## NbWCN (P3m1)
SevenNet-0 (machine-learned potential) results
formation enthalpy: -0.24 eV per atom

## c-BN, uniaxial strain ∥ [001]: +3.6%
DFT (PBEsol) results
longitudinal wave velocity of the polycrystalline aggregate: 15.71 km/s
polycrystalline shear wave velocity: 10.39 km/s
elastic Debye temperature θ$_{D}$: 1862 K
experimental value: unstrained BN (zinc blende, F-43m): longitudinal speed of sound 16000 m/s, or 16 km/s (orientational average, inelastic X-ray scattering); unstrained BN (zincblende, F-43m): transverse speed of sound 10780 m/s (orientational average, from measured elastic moduli), Debye temperature 1700 K

## LiMg4Au5Ge5 (Imm2)
r2SCAN meta-GGA results
lowest plasma energy ħω_p over all polarisations: 5.83 eV
planar-surface α$_{s}$: 32 %
negative of the ratio of the real to the imaginary part of the permittivity at 633 nm: 1.79
R(633 nm): 76 %
daylight transmittance at a film thickness of 10 nm: 63 %
reflectance contrast between polarisations at 633 nm: 1 points

## Cs$_{2}$Hg$_{3}$Te$_{4}$ (Pnma)
r2SCAN+rVV10 results
formation enthalpy: -0.58 eV per atom

## FeO(OH) (Cc)
r2SCAN+U results
maximum magnetic moment on an individual atom: 3.67 μB
μ_0M_s: 0.00 T
energy change from FM to the most stable non-FM ordering: -288 meV per magnetic atom
experimental value: FeO(OH) (α (goethite), Pnma): ordered moment 4 μB (for Fe); FeO(OH) (α, goethite, Pnma): saturation magnetisation 0.0025 T (298 K, approximate, weak ferromagnetism of antiferromagnet)

## InPb (I4$_{1}$/amd)
PBEsol with the coupling to phonons results
γ: 5.00 mJ/(mol K²)

## cubic antiperovskite K$_{3}$AuO
r2SCAN+rVV10 results
cell volume per atom: 27.9 A^3/atom
experimental value: volume 28.78 Å³/atom (diffraction)

## defect chalcopyrite CdGa$_{2}$S$_{4}$, at 3 GPa
TASK results
hole eff. mass (directional harmonic avg.): 0.498 m₀
experimental value: CdGa2S4 (I-4) at ambient pressure: hole mass 0.59 m_e (single crystal, 10 K, analysis of measured exciton spectra)

## FeCo$_{2}$Ir$_{2}$ (P6$_{3}$/mmc)
r2SCAN meta-GGA results
cell volume per atom: 12.6 A^3/atom

## rock-salt CsF (Fm-3m)
HSE06 hybrid DFT results
calculated bandgap: 7.38 eV
experimental value: band gap 9.9 eV (rocksalt)

## Cs$_{2}$HgTe$_{2}$ (Ibam)
DFT (PBE) results
calculated lowest direct bandgap: 1.45 eV

## LiMgAlH$_{6}$ (R3)
r2SCAN meta-GGA results
formation enthalpy: -0.22 eV per atom
experimental value: LiMgAlH6 (P321): formation enthalpy -186.4 kJ/mol

## VCr$_{3}$C$_{4}$ (Pmmm)
DFT (PBE) results
a: 2.906 Å
length of lattice vector b: 4.115 Å
cell length c: 5.794 Å

## NbRuPtTi (P4mm)
DFT (PBEsol) results
lowest zone-centre optic mode frequency (negative when imaginary): 91.34 1/cm
basal-plane resistivity due to electron-phonon scattering at 300 K: 24.32 uOhm cm
300 K lattice-scattering resistivity along c: 51.71 uOhm cm
total EPC strength λ: 0.396
electronic mean free path at T = 300 K: 10.82 nm

## Li$_{2}$GeTe$_{2}$ (Cm), NSP calculation
r2SCAN+rVV10 results
density: 4.61 g cm⁻³
crystal binding energy relative to isolated atoms: 3.13 eV per atom

## SrCo$_{2}$Ge$_{2}$ (I4/mmm)
r2SCAN meta-GGA results
calculated bandgap: 0.00 eV

## VMnCo$_{3}$Sn (P-3m1)
r2SCAN meta-GGA results
calculated bandgap: 0.00 eV

## MoSi2-type Ti2Pd (I4/mmm), -1.5% biaxial strain in the (001) plane
MACE-MPA-0 (machine-learned potential) results
remark: without LO-TO splitting
top zone-centre optical mode: 326 1/cm

## hexagonal ReB$_{2}$, at 4 GPa
revPBE results
DOS near E$_{F}$ (about ±0.2 eV): 0.208 states/eV per atom

## BaLa$_{2}$O$_{4}$ (Pnma)
r2SCAN meta-GGA results
low-frequency dielectric constant: 28.1

## KBa(BH$_{4}$)$_{2}$ (R-3m)
r2SCAN+rVV10 results
cell volume per atom: 11.4 A^3/atom

## tetragonal perovskite PbTiO$_{3}$, uniaxial strain ∥ [110]: -0.75%
GW (G0W0 from PBE) results
calculated minimum direct band gap: 4.492 eV

## YNiGa (Pnma)
r2SCAN meta-GGA results
density: 6.75 g cm⁻³
decomposition energy (negative if stable): -32 meV/atom
crystal binding energy relative to isolated atoms: 4.53 eV per atom
density of states at the Fermi level: 0.60 per eV per atom

## NaBi$_{3}$O$_{4}$(IO$_{3}$)$_{2}$ (P1)
DFT (PBE) results
formation enthalpy: -0.89 eV per atom